DFT results

Pd8AuZn2 [C2/m] by r2SCAN → energy above hull 4 meV/atom, cohesive energy 3.84 eV/atom, states at Fermi level 0.69 per eV per atom, unenhanced Sommerfeld coefficient 17.8 mJ/(mol K²), density 11.99 g/cm³, formation energy with spin-orbit coupling -0.281 eV/atom
tetragonal V4W4Mo [I4/mmm, tetragonal] by r2SCAN → energy above hull 42 meV/atom, cohesive energy 6.30 eV/atom, states at Fermi level 0.76 per eV per atom, unenhanced Sommerfeld coefficient 16.02 mJ/(mol K²), density 12.98 g/cm³, formation energy with spin-orbit coupling -0.049 eV/atom
hexagonal Er2NiAs2 [P63/mmc, hexagonal] by r2SCAN → energy above hull 27 meV/atom, states at Fermi level 0.22 per eV per atom, unenhanced Sommerfeld coefficient 2.55 mJ/(mol K²), density 9.05 g/cm³
monoclinic La2Ru2Cu [C2/c, monoclinic] by r2SCAN → energy above hull 77 meV/atom, cohesive energy 5.00 eV/atom, states at Fermi level 0.58 per eV per atom, unenhanced Sommerfeld coefficient 6.85 mJ/(mol K²), density 8.51 g/cm³
monoclinic Ba12Pt5P [C2/m, monoclinic] by r²SCAN+rVV10 → energy above hull 33 meV/atom, cohesive energy 4.08 eV/atom, states at Fermi level 0.64 per eV per atom, unenhanced Sommerfeld coefficient 27.2 mJ/(mol K²), density 5.39 g/cm³, formation energy with spin-orbit coupling -0.661 eV/atom
Y3ZnIn3 [C2/m] by r2SCAN → energy above hull 27 meV/atom, cohesive energy 3.59 eV/atom, states at Fermi level 0.47 per eV per atom, unenhanced Sommerfeld coefficient 7.77 mJ/(mol K²), density 6.23 g/cm³
orthorhombic Au2AgIn [Pmmn, orthorhombic] by r2SCAN → energy above hull 20 meV/atom, cohesive energy 3.19 eV/atom, states at Fermi level 0.28 per eV per atom, unenhanced Sommerfeld coefficient 2.64 mJ/(mol K²), density 13.92 g/cm³, formation energy with spin-orbit coupling -0.157 eV/atom
tetragonal MgZn2Ga [P4/mmm, tetragonal] by r2SCAN → energy above hull 82 meV/atom, cohesive energy 1.92 eV/atom, states at Fermi level 0.29 per eV per atom, unenhanced Sommerfeld coefficient 2.72 mJ/(mol K²), density 5.75 g/cm³
tetragonal SrMgIn [P4/nmm, tetragonal] by r2SCAN → energy above hull 0.0 meV/atom, cohesive energy 2.40 eV/atom, states at Fermi level 0.56 per eV per atom, unenhanced Sommerfeld coefficient 3.93 mJ/(mol K²), density 4.02 g/cm³
monoclinic Rb2CrNpSe4 [P2/m, monoclinic] by r²SCAN+rVV10 → energy above hull 72 meV/atom, cohesive energy 4.02 eV/atom, states at Fermi level 0.24 per eV per atom, unenhanced Sommerfeld coefficient 4.56 mJ/(mol K²), density 5.68 g/cm³, formation energy with spin-orbit coupling -1.358 eV/atom
TiMnGa5 [P4/mmm] by r2SCAN → energy above hull 63 meV/atom, cohesive energy 3.40 eV/atom, states at Fermi level 0.39 per eV per atom, unenhanced Sommerfeld coefficient 6.44 mJ/(mol K²), density 6.84 g/cm³
monoclinic Ca2Mg3Ag2 [C2/m, monoclinic] by r2SCAN → energy above hull 3 meV/atom, cohesive energy 2.38 eV/atom, states at Fermi level 0.46 per eV per atom, unenhanced Sommerfeld coefficient 7.63 mJ/(mol K²), density 3.54 g/cm³
hexagonal TlMo3Se3 [P63/m, hexagonal] by r2SCAN → energy above hull 0.0 meV/atom, cohesive energy 4.38 eV/atom, states at Fermi level 0.017 per eV per atom, unenhanced Sommerfeld coefficient 0.28 mJ/(mol K²), density 7.45 g/cm³, formation energy with spin-orbit coupling -0.561 eV/atom; vs experimental value: Sommerfeld coefficient 0.91 mJ/(mol K²) for Tl2Mo6Se6 (with about 6% of the Tl missing, from 1.3 to 10 K, by relaxation calorimetry, on a single crystal)
rhombohedral La8Sb3Te4Se [R-3m, rhombohedral] by r²SCAN+rVV10 → energy above hull 10 meV/atom, cohesive energy 5.23 eV/atom, states at Fermi level 0.46 per eV per atom, unenhanced Sommerfeld coefficient 17.4 mJ/(mol K²), density 6.41 g/cm³, formation energy with spin-orbit coupling -1.798 eV/atom
Mg6ZnIn5 [P2/m] by r2SCAN → energy above hull 27 meV/atom, cohesive energy 2.09 eV/atom, states at Fermi level 0.35 per eV per atom, unenhanced Sommerfeld coefficient 10.0 mJ/(mol K²), density 4.98 g/cm³
cubic ZrRuAl3 [Pm-3m, cubic] by r2SCAN → energy above hull 73 meV/atom, cohesive energy 5.18 eV/atom, states at Fermi level 0.39 per eV per atom, unenhanced Sommerfeld coefficient 4.60 mJ/(mol K²), density 5.56 g/cm³
tetragonal Sr2AgGa4Sn3 [P-4m2, tetragonal] by r2SCAN → energy above hull 90 meV/atom, cohesive energy 3.09 eV/atom, states at Fermi level 0.36 per eV per atom, unenhanced Sommerfeld coefficient 8.4 mJ/(mol K²), density 6.10 g/cm³, formation energy with spin-orbit coupling -0.335 eV/atom
Hf2CSe [P63/mmc] by r2SCAN → energy above hull 0.0 meV/atom, cohesive energy 7.02 eV/atom, states at Fermi level 0.15 per eV per atom, unenhanced Sommerfeld coefficient 1.36 mJ/(mol K²), density 11.73 g/cm³, formation energy with spin-orbit coupling -1.304 eV/atom
orthorhombic Cu2PS3 [Imm2, orthorhombic] by r2SCAN → energy above hull 73 meV/atom, cohesive energy 3.62 eV/atom, states at Fermi level 0.18 per eV per atom, unenhanced Sommerfeld coefficient 2.58 mJ/(mol K²), density 4.06 g/cm³
Heusler Co2MnSb [Fm-3m] by r2SCAN → energy above hull 0.0 meV/atom, cohesive energy 3.97 eV/atom, states at Fermi level 0.20 per eV per atom, unenhanced Sommerfeld coefficient 1.84 mJ/(mol K²), density 9.18 g/cm³, formation energy with spin-orbit coupling -0.161 eV/atom
RuCuAl [Cmmm] by r2SCAN → energy above hull 90 meV/atom, cohesive energy 4.98 eV/atom, states at Fermi level 0.42 per eV per atom, unenhanced Sommerfeld coefficient 3.00 mJ/(mol K²), density 8.26 g/cm³
tetragonal Pt12In3Bi [P4/mmm, tetragonal] by r2SCAN → energy above hull 15 meV/atom, cohesive energy 5.20 eV/atom, states at Fermi level 0.53 per eV per atom, unenhanced Sommerfeld coefficient 20.0 mJ/(mol K²), density 18.2 g/cm³, formation energy with spin-orbit coupling -0.294 eV/atom
tetragonal ZrRh5Al4 [P4/mmm, tetragonal] by r2SCAN → energy above hull 23 meV/atom, cohesive energy 5.82 eV/atom, states at Fermi level 0.28 per eV per atom, unenhanced Sommerfeld coefficient 6.5 mJ/(mol K²), density 8.43 g/cm³
cubic CaFeAl3 [Pm-3m, cubic] by r2SCAN → energy above hull 140 meV/atom, cohesive energy 3.69 eV/atom, states at Fermi level 0.22 per eV per atom, unenhanced Sommerfeld coefficient 2.60 mJ/(mol K²), density 3.12 g/cm³
orthorhombic LaYCoCu [Amm2, orthorhombic] by r2SCAN → energy above hull 100 meV/atom, cohesive energy 4.23 eV/atom, states at Fermi level 0.61 per eV per atom, unenhanced Sommerfeld coefficient 5.76 mJ/(mol K²), density 6.44 g/cm³
cubic MnNiPtIn [F-43m, cubic] by r2SCAN → energy above hull 105 meV/atom, cohesive energy 4.39 eV/atom, states at Fermi level 0.62 per eV per atom, unenhanced Sommerfeld coefficient 5.84 mJ/(mol K²), density 11.58 g/cm³, formation energy with spin-orbit coupling -0.387 eV/atom
monoclinic Co2Ge3 [C2/c, monoclinic] by r2SCAN → energy above hull 99 meV/atom, cohesive energy 4.20 eV/atom, states at Fermi level 0.34 per eV per atom, unenhanced Sommerfeld coefficient 4.05 mJ/(mol K²), density 7.61 g/cm³
BaAlSn3 [Cmcm] by r2SCAN → energy above hull 42 meV/atom, cohesive energy 3.46 eV/atom, states at Fermi level 0.34 per eV per atom, unenhanced Sommerfeld coefficient 4.05 mJ/(mol K²), density 5.80 g/cm³, formation energy with spin-orbit coupling -0.376 eV/atom
tetragonal PdGa4Al [I4/mcm, tetragonal] by r2SCAN → energy above hull 48 meV/atom, cohesive energy 3.44 eV/atom, states at Fermi level 0.16 per eV per atom, unenhanced Sommerfeld coefficient 2.28 mJ/(mol K²), density 6.77 g/cm³
monoclinic Sr3ZnGe3 [C2/m, monoclinic] by r2SCAN → energy above hull 50 meV/atom, cohesive energy 3.27 eV/atom, states at Fermi level 0.14 per eV per atom, unenhanced Sommerfeld coefficient 2.38 mJ/(mol K²), density 4.94 g/cm³
monoclinic Zr3TiSi4 [Pm, monoclinic] by r2SCAN → energy above hull 25 meV/atom, cohesive energy 5.96 eV/atom, states at Fermi level 0.24 per eV per atom, unenhanced Sommerfeld coefficient 4.48 mJ/(mol K²), density 5.30 g/cm³
monoclinic Sc2Mo4Zn3C3 [C2/c, monoclinic] by r2SCAN → energy above hull 0.0 meV/atom, cohesive energy 5.18 eV/atom, states at Fermi level 0.48 per eV per atom, unenhanced Sommerfeld coefficient 13.6 mJ/(mol K²), density 7.02 g/cm³